DFT results

Crystal & Space group & Theory & EPC constant λ & Relative contribution of the three lowest phonon branches to λ [%] & T_c [K] & Anisotropic T_c [K] & Phonon-enhanced Sommerfeld coefficient [mJ/(K² mol of formula units)] & Density of states at the Fermi level for both spins [per eV per atom] & experimental value \\
\hline
purple plague (AuAl₂) & Fm3̄m, #225 & DFT (r2SCAN) & 0.35 & 39 & 0.00 & 0.00 & 2.8 & 0.29 & superconducting temperature = 0.145 K (fixed-point device reference value), Sommerfeld coefficient = 3.03 mJ/(mol K²) (CaF2 type, low-temperature calorimetry) \\
Pd2Si & P-62m & DFT (r2SCAN) & 0.36 & 50 & 0.00 & 0.00 & 1.8 & 0.19 & Sommerfeld coefficient = 1.659 mJ/(mol K²) (low-temperature specific heat) \\
Ti₃AlC₂ MAX phase & - & DFT (r2SCAN) & 0.19 & 14 & 0.00 & 0.00 & 5.1 & 0.30 & Sommerfeld coefficient = 4.5 mJ/(mol K²) (MAX phase, low-temperature heat capacity) \\
YNi₄B & P6/mmm, #191 & DFT (r2SCAN) & 0.23 & 19 & 0.00 & 0.00 & 6.3 & 0.36 & Sommerfeld coefficient = 14.1 mJ/(mol K²) (at a low temperature, from the heat capacity) \\
LaMg3 & Fm-3m & DFT (r2SCAN) & 0.29 & 54 & 0.00 & 0.00 & 5.7 & 0.47 & Sommerfeld coefficient = 3.7 mJ/(mol K²) (specific heat) \\
4H-Au & P6₃/mmc, #194 & DFT (r2SCAN) & 0.23 & 28 & 0.00 & 0.00 & 0.79 & 0.27 & Au (Fm-3m): electron–phonon coupling constant = 0.13 (femtosecond pump-probe reflectivity), Sommerfeld coefficient = 0.729 mJ/(mol K²) (low-temperature specific heat) \\
LaRh₃Si₂ & Imma, #74 & DFT (r2SCAN) & 0.13 & 24 & 0.00 & 0.00 & 2.4 & 0.15 & Sommerfeld coefficient = 3 mJ/(mol K²) (below about 7 K, from the heat capacity, on a polycrystal) \\
Ta2AlC MAX phase & P63/mmc & PBEsol + spin-orbit coupling & 0.33 & 23 & 0.00 & 0.00 & 4.8 & 0.38 & Sommerfeld coefficient = 7.08 mJ/(mol K²) (211 MAX phase, low-temperature heat capacity) \\
cubic Laves phase MgCu₂ & - & DFT (r2SCAN) & 0.25 & 32 & 0.00 & 0.00 & 3.3 & 0.37 & Sommerfeld coefficient = 3.12 mJ/(mol K²) (from the heat capacity) \\
C54 TiSi2 & Fddd & DFT (r2SCAN) & 0.30 & 22 & 0.00 & 0.00 & 3.3 & 0.36 & Sommerfeld coefficient = 3.36 mJ/(mol K²) (from 1.6 to 22 K, from the heat capacity, on a single crystal) \\
AlB2-type TiB₂ & - & DFT (r2SCAN) & 0.12 & 54 & 0.00 & 0.00 & 1.1 & 0.13 & Sommerfeld coefficient = 1.401 mJ/(mol K²) \\
IrTe₂ & C2/m, #12 & DFT (r2SCAN) & 0.11 & 20 & 0.00 & 0.00 & 1.3 & 0.17 & Sommerfeld coefficient = 1.8 mJ/(mol K²) (at low temperatures, from the heat capacity, on a polycrystal) \\